Simulation summary

tetragonal TlPb8O4Br9 (space group P4/n) / r²SCAN+rVV10 / electric field gradient (EFG) V_zz at thallium nuclei 0.165 ×10²¹ V/m² / asymmetry parameter η of the Tl EFG tensor 0.00 / electric field gradient (EFG) V_zz at oxygen nuclei 1.55 ×10²¹ V/m² / asymmetry parameter η of the O EFG tensor 0.67 / O quadrupolar coupling constant C_Q (absolute value) 0.958 MHz / highest pure quadrupole resonance frequency of oxygen 0.268 MHz
MnV2Se4 (space group C2/m) / r2SCAN / electron mass 4° off the c-axis 2.6 m₀ / m_e* along b 5.5 m₀ / electron mass in a direction 4° away from the perpendicular to the b–c plane 9.5 m₀
tetragonal Ba2Zr2N5 (space group P4/mmm) / MACE-MPA-0 (machine-learned potential) / ΔE_f -0.74 eV atom⁻¹
Ga2SbBi (space group P-4m2) / r2SCAN / Voigt–Reuss–Hill shear modulus 28.07 GPa / Young's modulus (Voigt–Reuss–Hill average) 70.36 GPa / second-order elastic constant C11 88.82 GPa / second-order elastic constant C12 19.29 GPa / second-order elastic constant C13 34.28 GPa / second-order elastic constant C33 74.72 GPa
tetragonal Ag2CuTiSe4 (space group I-4) / SevenNet-l3i5 (machine-learned potential) / second-order elastic constant C44 13.08 GPa / Poisson's ratio from the Hill-averaged bulk and shear moduli 0.406 / polycrystalline P-wave velocity 3.555 km s⁻¹ / transverse elastic wave velocity in the polycrystal 1.414 km s⁻¹ / Debye temperature from elastic constants 162.4 K
TiO(201) [C2/m] on a Bi2O2Te(103) [I4/mmm] substrate / r²SCAN+rVV10 / shortest nearest-neighbour distance across the interface 1.93 Å / interface dipole barrier -1.38 eV
tetragonal TiPd2Zn3 (space group P4mm), lithium replacing zinc (Li_Zn) (next to 5 Pd, 1 Ti and 8 Zn), 1 out of 12 / r2SCAN (remark: doubtful) / total magnetic moment per cell 3.12 μB
SrRh (space group Cmcm) / r2SCAN / ε′(633 nm) 3.9 / imaginary part of the dielectric function at 633 nm 21
cubic Er4Rh7Sb6 (space group Im-3m) / r2SCAN / temperature coefficient of resistance (TCR) at room temperature 0.35 % per K / ρ(77 K) 15 μΩ-cm / 300 K resistivity of a 8 nm line along the most conductive of the three axes 110 μΩ-cm / current-weighted average electron MFP ⟨ℓ⟩ at room temperature 3.2 nm / Drude relaxation time at room temperature 8.6 fs / κ_e (Wiedemann–Franz, 300 K) 9.0 W/(m·K)
tetragonal Sc2TaAl9 (space group P4/mmm) / r2SCAN / intensity reflection coefficient at 450 nm 52 % / intensity reflection coefficient at 550 nm 52 % / intensity reflection coefficient at 633 nm 56 % / intensity reflection coefficient at 650 nm 57 %
quartz-type GeO2, defect pair of yttrium replacing germanium and aluminum replacing germanium (Y_Ge–Al_Ge) / HSE06 (remark: Al_Ge–Y_Ge can rearrange into a lower defect; the host may rearrange around Al_Ge–Y_Ge(+2); Y_Ge can rearrange into a lower defect; the host may rearrange around Y_Ge(+2); a lower state of Y_Ge(+2) may be missing) / E_bind for Fermi level at the host's own trapped hole's level (isolated defects minus complex) 0.12 eV
tetragonal SrCaLa2Pt (space group P4/mmm) / r2SCAN / Ca quadrupolar coupling constant C_Q (absolute value) 6.12 MHz / highest pure quadrupole resonance frequency of calcium 1.31 MHz / electric field gradient (EFG) V_zz at lanthanum nuclei -8.51 ×10²¹ V/m² / La quadrupolar coupling constant C_Q (absolute value) 42.4 MHz / highest pure quadrupole resonance frequency of lanthanum 9.00 MHz
tetragonal Sc5HfPd4 (space group P4/mmm) / r2SCAN / ⟨q_Bader⟩(Sc) 1.50 e / ⟨q_Bader⟩(Hf) -0.97 e / ⟨q_Bader⟩(Pd) -1.63 e
In2O3, vacancy-mediated gallium diffusion on the indium sublattice, bixbyite, -3 charge state / r2SCAN (remark: this method missed its lab check) / three-dimensional diffusion barrier 1.87 eV
YLaNi4Ga2 (space group P-6m2) / HISS+SOC / calculated electronic band gap 0.00 eV
tetragonal ordered Ba0.8Ca0.2ZrO3 (space group P4/m) / HSE06 / calculated electronic band gap 4.72 eV
NiAs on AlGaN2(10-10) / r²SCAN with HSE06 band edges (remark: this method failed its lab check) / n-SBH 1.75 eV / p-SBH 2.43 eV
monoclinic CaAs3 (space group C2/m) / HSE06 / atomic volume 23.6 Å³/atom; vs experiment: CaAs3 (P-1): volume 22.86 Å³/atom (diffraction)
orthorhombic ordered BaSe0.25S0.75 (space group Cmmm), lanthanum replacing barium (La_Ba), Wyckoff position 4g (0.24, 0, 0), chemical potential limit giving the lowest defect formation energy / r²SCAN+rVV10 with HSE06 band edges (remark: further charges may be stable) / E_form (E_F at midgap) -1.11 eV
triclinic CoCrV4O12 (space group P1) / r²SCAN+U shifted to the HSE06 gap / n(0) 2.23 / electronic dielectric constant 4.97 / refractive index n (λ = 589 nm) 2.38 / optical anisotropy Δn in the long-wavelength limit 0.165 / Δn at 589 nm 0.366 / energy at which direct absorption first reaches 1 per micrometre 1.65 eV
rhombohedral Ta2V3Ge (space group R-3m) / r2SCAN / ε′(633 nm) 4.5 / imaginary part of the dielectric function at 633 nm 28
orthorhombic Sr2Ga3Si (space group Fmmm) / r2SCAN / partial DOS of Sr 4d states at E_F per eV and Sr atom 0.32 / partial DOS of Ga 4s states at E_F per eV and Ga atom 0.002 / partial DOS of Ga 4p states at E_F per eV and Ga atom 0.18 / partial DOS of Si 3p states at E_F per eV and Si atom 0.17
bertrandite Be4Si2O7(OH)2 / vdW-DF-cx / ΔE_f -2.54 eV atom⁻¹
Cu5AlO3S (space group P-3m1) / r²SCAN+rVV10 / ρ_calc 5.59 g cm⁻³ / energy relative to the most stable decomposition products 100 meV per atom / cohesive energy of the solid 4.68 eV atom⁻¹